Tables give the first ionization energy of gallium as 579 kJ/mol.

The element lithium has a first ionization energy of 520 kJ/mol.

The first ionization energy of bismuth is 703 kJ/mol.

Actinium has a first ionization energy of 519 kJ/mol.

Chlorine's first ionization energy is 1251 kJ/mol.

The element fluorine has a first ionization energy of 1681 kJ/mol.